## PdPtTe4 (P2/m)
r2SCAN+rVV10 results
cell volume per atom: 24.7 Å3/atom

## Ti2LaKO6 (P4/mmm)
PBE results
theoretical smallest direct gap: 2.083 eV

## HgMg4Ca (Cmmm)
PBEsol results
ρ_calc: 3.93 g/cm3
DOS at the Fermi level: 0.49 per eV per atom

## ZnTe (zinc telluride) (F-43m), pressure: 1 GPa
PBEsol results
theoretical smallest direct gap: 1.351 eV
lab value: ZnTe (zincblende, F-43m) at ambient pressure: band gap 2.28 eV (300 K)

## V (Im-3m)
PBE results
elastic constant C11: 272.1 GPa
elastic constant C12: 141.7 GPa
elastic constant C44: 30.38 GPa
ν (Hill average): 0.396
isotropic aggregate V_P: 6.198 km/s
v_t (polycrystal): 2.574 km/s
lab value: C11 229 GPa (bcc), C12 119 GPa (single crystal, 300 K), C44 42.6 GPa (cubic, single crystal, 293 K), Poisson's ratio 0.365 (isotropic), longitudinal speed of sound 6023 m/s (293 K), transverse speed of sound 2.78 km/s (polycrystal, 295 K, ultrasonic interferometry)

## Cu2BaLi2Si2 (R-3m)
r2SCAN results
heat of formation: -0.27 eV per atom

## Zn2CaP2 (P-3m1)
Boltzmann equation in r2SCAN results
coherence fraction κ_C/(κ_P + κ_C) at room temperature from r2SCAN BTE calculations: 2 %
average lattice thermal conductivity at room temperature from the Boltzmann transport equation with r2SCAN: 6.33 W/(m K)
max/min LTC anisotropy at room temperature (DFT-r2SCAN + BTE): 1.47
minimum over directions of the lattice thermal conductivity κ_l at room temperature from r2SCAN Boltzmann transport: 4.82 W/(m K)
average frequency-normalised phonon linewidth at room temperature (Boltzmann transport, r2SCAN): 2.4 %
phonon thermal conductivity for 50 nm grains at room temperature calculated with r2SCAN: 3.2 W/(m K)
lab value: thermal conductivity 3.3 W/(m K) (295 K, experimental lattice thermal conductivity)

## Sb2Po3 (R-3m)
r2SCAN+D4 results
energy per unit area required to peel a layer from the bulk: 22.5 meV/Å²

## marcasite-type iron diselenide, uniaxially strained by +2% along [001], zero transverse strain
PBEsol results
⟨d_NN⟩: 2.335 angstrom
d_min(Se–first shell): 2.335 angstrom
distance from selenium to the furthest atom in its first coordination sphere: 2.577 angstrom

## double perovskite TaLa2LiO6
HSE06 results
theoretical energy band gap: 5.64 eV

## K2Bi3Te6 (C2/m)
r2SCAN results
heat of formation: -0.53 eV per atom

## LaVOSe2 (C2/m)
r2SCAN+rVV10 results
cell volume per atom: 19.2 Å3/atom
lab value: volume 19.20 Å³/atom (293 K, diffraction)

## LiMnGe (F-43m)
r2SCAN results
heat of formation: -0.18 eV per atom

## PdAgCsBr6 (F-43m)
HSE06 results
theoretical energy band gap: 0.00 eV

## Zr6Rb12AsF33 (P1)
r2SCAN results
cell volume per atom: 18.5 Å3/atom

## TiGeO3 (R-3)
r2SCAN+rVV10 results
magnetization M: 0.00 μB per atom